| Compound | Symmetry | System | Theory | Remark | Result | experimental value |
|---|---|---|---|---|---|---|
| LiTlS | P4/nmm | - | r2SCAN+rVV10 | - | ΔE_hull 34 meV per atom; crystal binding energy relative to isolated atoms 3.28 eV/atom; calculated density 6.30 g/cc; energy of formation including the spin-orbit interaction -0.886 eV/atom | - |
| LaI2 | I4/mmm | - | r2SCAN+rVV10 | - | bandwidth of hyperbolic dispersion 0.38 eV; average interband dielectric loss factor ε″ over the 800–2500 nm band 4.1 | - |
| CdMg7O8 | P3m1 | - | DFT-r2SCAN | - | average volume per atom 12.3 Å³/atom | - |
| Pb7S6Se | R-3 | neutral S-on-Pb antisite (next to 5 S and 1 Se), 28-atom cell, from the pure elements | DFT-PBEsol | doubtful | defect formation energy 2.27 eV | - |
| La3AgSiS7 | P63 | Ce on La's site | r2SCAN with HSE06 band edges | - | transition level ε(+/0) measured from the VBM 0.80 eV; transition level ε(+/0) measured down from the CBM 2.00 eV | - |
| BaBi2Al2O7 | R32 | - | r2SCAN+rVV10 | - | hole effective mass (harmonic mean over directions) 1.728 mₑ | - |
| bornhardtite (Co3Se4) | - | - | DFT-r2SCAN | - | ΔE_hull 0.0 meV per atom; crystal binding energy relative to isolated atoms 3.81 eV/atom; calculated density 6.58 g/cc | density 6.17 g/cm³ (bornhardtite) |
| YPTeSe3 | P-1 | - | DFT-HSE06 | - | theoretical energy band gap 1.24 eV | - |
| BaNb10SiO19 | P63 | - | r2SCAN shifted to the HSE06 gap | - | ordinary refractive index at 589 nm 3.42; refractive index n_c at 589 nm 3.08 | - |
| Cs2Pu3RuO12 | P-1 | - | r2SCAN+U | - | minimum Pu–O interatomic distance 1.89 angstrom; minimum Ru–O interatomic distance 1.91 angstrom; minimum Cs–O interatomic distance 3.29 angstrom | - |
| K3Sr2US6 | C2/m | - | r2SCAN+rVV10 | - | elastic stiffness constant C11 77.5 GPa; elastic stiffness constant C12 23.9 GPa; elastic stiffness constant C13 22.3 GPa; elastic stiffness constant C22 77.2 GPa; elastic stiffness constant C23 21.6 GPa; elastic stiffness constant C33 59.3 GPa | - |
| CoPtB | Fdd2 | - | DFT-r2SCAN | - | average Bader volume of Co 9.8 Å3; average Bader volume of Pt 16.2 Å3; average Bader volume of B 6.9 Å3 | - |
| Sc4As3Se | Cmmm | - | DFT-r2SCAN | - | calculated density 4.91 g/cc; decomposition energy ΔE_d (compound minus competing phases) 1 meV per atom; crystal binding energy relative to isolated atoms 5.10 eV/atom; D(E_F) 0.24 per eV per atom | - |
| CrN2 | P63/mmc | - | DFT-r2SCAN | - | elastic stiffness coefficient c33 1216 GPa; elastic stiffness coefficient c44 252.2 GPa; ν (Hill average) 0.218; polycrystalline longitudinal sound velocity 10.95 km/s; S-wave velocity of the polycrystalline material 6.579 km/s; θ_D from elastic constants 1089 K | - |
| CaCoNi2Ga4 | R-3m | - | DFT-r2SCAN | - | Co atomic magnetic moment μ(Co) 1.06 μ_B; Ni atomic magnetic moment μ(Ni) 0.12 μ_B | - |
| BaAu2GaSn | I-4m2 | - | DFT-r2SCAN | - | bandwidth of hyperbolic dispersion 0.00 eV; average interband dielectric loss factor ε″ over the 800–2500 nm band 29 | - |
| MoSn2S6 | R-3 | - | r2SCAN+rVV10 | - | ΔE_f -0.59 eV/atom | - |
| La3NiPt2 | Pnma | - | DFT-r2SCAN | - | g(E_F) 0.69 per eV per atom | - |
| InGaZnO4 | P2/m | substitutional N impurity at the O site paired with a vacant Zn site, chemically ordered alloy | DFT-HSE06 | the host may rearrange around N_O–v_Zn(+1); the host may rearrange around N_O–v_Zn(0); N_O–v_Zn can rearrange into a lower defect | metastable transition level ε(+/0) measured from the VBM 2.31 eV; metastable transition level ε(+/0) measured down from the CBM 0.67 eV | - |
| K3P6N11 | P4132 | vacant K site, 4a site at (0.38, 0.38, 0.38) | r2SCAN with HSE06 band edges | further charges may be stable | photoluminescence linewidth at 300 K for recombination of a conduction-band electron with the defect in charge state 0 0.71 eV | - |
| Sc2S2O6ClF | Pm | - | SevenNet-l3i5+D3(BJ) (machine-learned potential) | - | Voigt–Reuss–Hill shear modulus 18.11 GPa; Hill-averaged Young's modulus 46.89 GPa; ν (Hill average) 0.294; polycrystalline longitudinal sound velocity 4.835 km/s; S-wave velocity of the polycrystalline material 2.611 km/s; θ_D from elastic constants 345.4 K | - |
| LiAlTiSe4 | I-4 | - | DFT-HSE06 | - | ΔE_f -1.12 eV/atom | - |
| Cs4Sr2Cl4IBr3 | Amm2 | - | DFT-r2SCAN | doubtful | 589 nm reflectivity 6.548 %; n at 589 nm 1.688; Im(ñ) at 589 nm 0.000; Im(ñ) at 193 nm 0.595 | - |
| delafossite CuAlO2 | R-3m | - | DFT-PBEsol | - | cell parameter a 2.850 angstrom; unit cell dimension c 16.90 angstrom; calculated density 5.135 g/cc; mean nearest-neighbour distance 1.865 angstrom | a = 2.86, c = 16.94 Å (3-layer polytype, powder), density 5.06 g/cm³ (delafossite) |